Simulation summary

Formula	Symmetry	System	expt.	Method	Remark	Result
LiMoOsAl	F-43m	-	-	PBEsol	-	density of electronic states g(E) within roughly 0.2 eV on either side of the Fermi level 0.130 states/eV per atom
YSb₃Se₆	P2₁/m	-	-	r2SCAN+rVV10	-	electron band mass 0.40 m_0
TlTaOBr2Cl2	C2	-	-	HSE06	-	calculated E_g 2.71 eV
Ru₂Si₃	Pbcn	substitutional phosphorus on the silicon site, 8d (0.07, 0.21, 0.94), at the defect's most favourable chemical potentials	-	r2SCAN with HSE06 band edges	further charges may be stable	ΔH_f (E_F = E_VBM + E_g/2) 0.40 eV
Ca₂MgO₂I₂	C2/m	-	-	PBEsol	-	m_h* (harmonic average over directions) 0.722 m_0; optical transition energy (median) 6.618 eV
LaY₃Co	C2/m	-	-	r2SCAN	-	La 5d PDOS per atom integrated over occupied states 2.5; mean energy of the filled lanthanum 5d states measured from the Fermi level -1.45 eV; La 4f PDOS per atom integrated over occupied states 0.2; mean energy of the filled lanthanum 4f states measured from the Fermi level -1.44 eV; Y 4d PDOS per atom integrated over occupied states 2.0; mean energy of the filled yttrium 4d states measured from the Fermi level -1.22 eV
Na5WO4N	Cmc21	-	-	r2SCAN	-	high-frequency dielectric constant 3.00; ε_ion 6.19; index of refraction (n) 1.73; refractive index anisotropy (Δn) 0.020; reflectance in the transparent region below the gap 0.072; electronic dipole polarizability 14.2 Å³ per formula unit
LiAlP₄O₁₂	Pbcn	-	-	r2SCAN	-	bulk modulus B_0 51 GPa
FeCoAl₂	P4/mmm	-	-	r2SCAN	-	bulk modulus B_0 153 GPa
La₂GaN₃	C2/c	mobile electrons	-	HSE06 with spin–orbit coupling	-	(S²σ/τ)_max at T = 300 K 7.8 ×10¹⁰ W/(m K² s); (S²σ/τ)_max at T = 600 K 23 ×10¹⁰ W/(m K² s); (S²σ/τ)_max at T = 900 K 39 ×10¹⁰ W/(m K² s)
Tl₆UO₆	R-3	-	-	HSE06	-	calculated E_g 2.70 eV
ErMoO₄F	P2₁/c	oxygen antisite on the fluorine site	-	r2SCAN with HSE06 band edges	-	emission linewidth at 300 K for electron capture by the 0 charge state 0.78 eV
SrCa₃Mg₈	R3m	(0001) surface plane, terminated by half a plane of Sr over 3 Mg and, on the other side, terminated by half a plane of Sr over Mg	-	r2SCAN	-	mean surface excess energy per unit area 0.73 J m⁻²; half the trace of the mean surface stress tensor (tensile positive) 0.5 N/m
RbTl₂MnBr₆	P1	-	-	r2SCAN+U+rVV10	-	E above hull 95 meV/atom; theoretical density 5.19 g/cm^3; spin-orbit-corrected formation energy per atom -1.079 eV/atom
SrPtSb₂	Cmcm	-	-	r2SCAN+rVV10	-	interband ε_2 at 3 eV 9.7; interband ε_2 at 5 eV 7.6
TiMo₃Se₂Te₆	P3m1	uniaxially strained by +2% along [1-100]	-	rVV10	-	lowest Γ-point phonon frequency excluding acoustic modes (imaginary reported as negative) 12.90 1/cm
Mg₂PtSn₂	C2/m	-	-	r2SCAN	-	plasma frequency 4.45 eV; root mean square (RMS) electron velocity on the Fermi surface 6.86 ×10⁵ m/s; λ × ρ_0 18.7 ×10⁻¹⁶ Ω m²; minimum plasma frequency 3.44 eV; max. plasma freq. 5.23 eV; ρ_0λ along the best axis 14.8 ×10⁻¹⁶ Ω m²
AuNi₂InSn₄	P-3m1	ε_biax = -1% in the (11-20) plane	-	HSE06	-	mean atomic volume 20.3 A^3/atom
Hf₇Pt₃	P6₃mc	-	-	r2SCAN	-	plasma frequency 1.66 eV; root mean square (RMS) electron velocity on the Fermi surface 1.49 ×10⁵ m/s; λ × ρ_0 30.6 ×10⁻¹⁶ Ω m²; minimum plasma frequency 1.65 eV; max. plasma freq. 1.67 eV; ρ_0λ along the best axis 29.8 ×10⁻¹⁶ Ω m²
CdSiAsP	I2₁2₁2₁	p-type transport	-	HSE06 with spin–orbit coupling	-	peak relaxation-time-normalized power factor at 300 K with S at least 100 μV K⁻¹ in absolute value 14 ×10¹⁰ W/(m K² s)
LiAgCuMg₄In₂AlS₁₀	P2₁	-	-	HSE06	-	calculated smallest direct gap 2.53 eV; bandgap calculated with spin–orbit coupling (SOC) 2.52 eV
Ag₂Ga₂TeS₃	C2	-	-	r2SCAN	-	highest principal lattice thermal conductivity (LTC) at 300 K from an r2SCAN phonon BTE calculation 0.70 W/(m·K)
Si	Cmmm	-	Si (Fd-3m): volume = 20.02 Å³/atom (298 K, diffraction)	PBEsol	-	mean atomic volume 14.8 A^3/atom
ZnMg3S3Se	R3m	+1.5% biaxial strain in the (11-20) plane	-	r2SCAN+D4	-	mean atomic volume 22.9 A^3/atom
Na₃Ta₂NbN₆	C2/m	-	-	r2SCAN	-	Bader partial charge averaged over Na sites 0.85 e; Bader partial charge averaged over Ta sites 2.61 e; Bader partial charge averaged over Nb sites 2.46 e; Bader partial charge averaged over N sites -1.70 e
Na₄Cr₃UO₁₄	P-1	-	-	HSE06	-	calculated smallest direct gap 3.90 eV
WMo₃Se₈	P-6m2	molybdenum vacancy, Wyckoff site 2h, x = 1/3, y = 2/3, z = 0.25	-	r2SCAN+rVV10 with HSE06 band edges	-	emission linewidth at 300 K for electron capture by the 0 charge state 0.20 eV
Pt₃GeSi₂	P2₁/m	-	-	r2SCAN	-	L* value 75; a* (CIELAB colour) 0.00; b* 2; C* 2
KPrSiS₄	P2₁	(10-4) surface plane, terminated by K (out of K₂Pr₂Si₂) over S, half a plane of K₂Pr₂Si₂, 2 S, S, S, S, 2 S, KPr₂Si₂ (out of K₂Pr₂Si₂) and 2 S	-	r2SCAN+rVV10	-	surface energy σ 0.40 J m⁻²
Ba₃Sb₂O	Pbam	mobile electrons	-	HSE06 with spin–orbit coupling	-	(S²σ/τ)_max at T = 300 K 12 ×10¹⁰ W/(m K² s); (S²σ/τ)_max at T = 600 K 24 ×10¹⁰ W/(m K² s); (S²σ/τ)_max at T = 900 K 32 ×10¹⁰ W/(m K² s)
Sc₂Hf₃TaN₆	C2/m	-	-	r2SCAN	-	principal EFG component V_zz at the Sc site -0.31 ×10²¹ V/m²; asymmetry parameter of the electric field gradient at Sc 0.19; absolute value of eQV_zz/h at the scandium nucleus 1.62 MHz; Sc NQR frequency ν_NQR (highest line) 0.346 MHz; principal EFG component V_zz at the Ta site 2.75 ×10²¹ V/m²; asymmetry parameter of the electric field gradient at Ta 0.47
Sc₂TiNbGe₂	P-4m2	ε_biax = +3% in the (001) plane	-	r2SCAN	-	density of electronic states g(E) within roughly 0.2 eV on either side of the Fermi level 0.614 states/eV per atom; E(ε) − E(0) 21.28 meV/atom; average in-plane stress (tensile positive) 6.191 GPa